Pd2MnSn (Fm-3m) by rev-vdW-DF2 -> magnetic moment 1.03 μ_B/atom; vs experimental value: saturation moment per atom = 1.058 μB (saturation magnetisation)
CMn2Si2Ti2 (I4/mmm, No. 139) by HSE06 -> magnetic moment 1.07 μ_B/atom
perovskite O3SmTi by HSE06 (remark: 4f moments left out) -> magnetic moment 0.20 μ_B/atom
O14S2Sb2Te (C2/m, No. 12) by r²SCAN+rVV10 -> magnetic moment 0.00 μ_B/atom
bismuth scandate (R3c, No. 161) by HSE06 -> magnetic moment 0.00 μ_B/atom
AlCOSc (P63mc, No. 186) by r2SCAN -> magnetic moment 0.00 μ_B/atom
LaPd6Ga4 intermetallic (P-6m2, No. 187) by r2SCAN -> magnetic moment 0.00 μ_B/atom
strontium nickel oxide Sr9Ni7O21 (R-3c, No. 167) by r²SCAN+U (remark: the magnetic order is undecided) -> magnetic moment 0.00 μ_B/atom
TiCoNi2 (P4/mmm) by LDA -> magnetic moment 0.04 μ_B/atom
CsNiRhCl6 (P-31m), +1.5% shear strain between [11-20] and [1-100] by HSE06 -> magnetic moment 0.22 μ_B/atom
silver copper indium fluoride AgCu2InF8 (I-4, No. 82) by r²SCAN+U -> magnetic moment 0.17 μ_B/atom
YCrF6 (R-3), on the lattice of BiCrF6 by PBEsol+U -> magnetic moment 0.38 μ_B/atom
LiAg4Fe3F14 (R-3m) by r2SCAN (remark: the magnetic order is undecided) -> magnetic moment 0.23 μ_B/atom
double perovskite Ba2MoNiO6 by r²SCAN+U -> magnetic moment 0.00 μ_B/atom
ZrTaCo2 intermetallic (P21/m, No. 11) by r2SCAN -> magnetic moment 0.00 μ_B/atom
U2Mn intermetallic (P6/mmm, No. 191) by LDA -> magnetic moment 0.26 μ_B/atom